CoNi3GeSi3 in Pm by r2SCAN meta-GGA → volume 12 Å³ per atom
L12 TiPd3 in Pm-3m by HSE06 hybrid DFT → volume 15 Å³ per atom; vs observed: volume 13.94 Å³/atom (diffraction)
PbGe4C in I-4m2, at 3 gigapascals by PBEsol+D3 → volume 20 Å³ per atom
VPd3 in Pm-3m, +4.5% uniaxial strain along [001] by DFT (PBEsol) → volume 14 Å³ per atom; vs observed: unstrained VPd3 (I4/mmm): volume 14.34 Å³/atom (diffraction)